First-principles data

r2SCAN+rVV10 run on MnBrCl (space group #25) finished: ΔEf = -1.36 eV atom⁻¹
r2SCAN+rVV10 run on HBO₂ (space group #4) finished: ΔEf = -2.01 eV atom⁻¹; vs measured: HBO2 (phase not stated): formation enthalpy -794.25 kJ/mol (298.15 K)
r2SCAN run on BeKB₃O₆ (space group #146) finished: ΔEf = -2.61 eV atom⁻¹
HSE06 run on barium indium lead hydride (BaInPbH) (space group #156) finished: ΔEf = -0.48 eV atom⁻¹
PBE run on sodium molybdenum nitride (NaMoN₂) (space group #194) finished: ΔEf = -0.34 eV atom⁻¹
r2SCAN run on LiBF₄ (space group #31) finished: ΔEf = -3.17 eV atom⁻¹; vs measured: LiBF4 (P3121): formation enthalpy -1838.4 kJ/mol, or -3.1756 eV/atom (298 K)
r2SCAN+rVV10 run on marcasite-type OsSb₂, non-spin-polarized finished: ΔEf = -0.06 eV atom⁻¹; vs measured: OsSb2 (Pnnm): formation enthalpy -22.2 kJ/mol (powder, high-temperature direct synthesis calorimetry)
PBEsol run on silver titanium sulfide (AgTiS₂) (space group #164) finished: ΔEf = -0.93 eV atom⁻¹
r2SCAN+rVV10 run on Ni finished: ΔEf = 0.00 eV atom⁻¹
r2SCAN+rVV10 run on mercury tin bromide (Hg₂SnBr₆) (space group #2) finished: ΔEf = -0.59 eV atom⁻¹
r2SCAN run on intermetallic PtAl (space group #194) finished: ΔEf = -0.96 eV atom⁻¹; vs measured: PtAl (P213): formation enthalpy -47.95 kcal/mol (298 K)
r2SCAN run on LiSH (space group #40) finished: ΔEf = -0.87 eV atom⁻¹; vs measured: LiSH (phase not stated): formation enthalpy -254.4 kJ/mol
r2SCAN run on bismuth lead tantalum oxide (BiPb₂TaO₆) (space group #12) finished: ΔEf = -1.92 eV atom⁻¹
r2SCAN run on lead tantalum fluoride (PbTaF₇) (space group #4) finished: ΔEf = -3.23 eV atom⁻¹
PBE run on Ta4Os2B3 (space group Pmma) finished: ΔEf = -0.52 eV atom⁻¹
MACE-MPA-0 (machine-learned potential) run on titanium tin oxide (Ti₃SnO₈) (space group #156) finished: ΔEf = -2.73 eV atom⁻¹